Simulation summary

When ZnZrO$_{3}$ (space group I4/mcm) is calculated with BLYP, the volume is 13 Å³ per atom.
When Ta$_{3}$Nb$_{4}$ (space group I4/mmm) is calculated with PET-OMAD-S (machine-learned potential), the volume is 18 Å³ per atom.
When HfZrGe4 (space group C2/m) (2 + 2 superlattice) is calculated with DFT (PBEsol), the volume is 18 Å³ per atom.
When Hf$_{4}$Ru$_{8}$SnGe$_{3}$ (space group Pm$\bar{3}$m) is calculated with r2SCAN meta-GGA, the volume is 15 Å³ per atom.
We ran r2SCAN meta-GGA on EuIrSn$_{2}$ (space group Cmcm) and found that its volume is 23 Å³ per atom.
When Au$_{2}$CdSiSe$_{2}$Te$_{2}$ (space group Fmm2) is calculated with PBEsol0, the volume is 27 Å³ per atom.
When Co$_{2}$ZnSi (space group P$\bar{6}$m2) is calculated with r2SCAN meta-GGA, the volume is 11 Å³ per atom.
When Ni$_{7}$InAs$_{2}$ (space group I4/mmm) is calculated with r2SCAN meta-GGA, the volume is 13 Å³ per atom.
We ran HSE06 hybrid DFT on MgCd2SSe2 (space group Imm2) and found that its volume is 27 Å³ per atom.
When SrNiRuGe$_{2}$ (space group I$\bar{4}$m2) is calculated with r2SCAN-L, the volume is 19 Å³ per atom.
We ran r2SCAN+D3(BJ) on B1 InN and found that its volume is 12 Å³ per atom. Experimentally, InN (P63mc) has a volume of 15.39 Å³/atom (diffraction).
When RhPt$_{3}$ (space group Pmmm) is calculated with r2SCAN meta-GGA, the volume is 15 Å³ per atom.
When Hg$_{7}$S$_{2}$Te$_{5}$ (space group R3m) (at 1.5 GPa) is calculated with DFT (PBEsol), the volume is 31 Å³ per atom.
We ran r2SCAN+rVV10 on Cs$_{3}$AsTe$_{3}$ (space group C2/c) and found that its volume is 44 Å³ per atom.
We ran DFT (PBEsol) on roquesite (CuInS$_{2}$) and found that its volume is 21 Å³ per atom. Experiment gives it a volume of 21.04 Å³/atom (diffraction).
When Sr$_{4}$Pt (space group Cmce) is calculated with r2SCAN+rVV10, the volume is 45 Å³ per atom.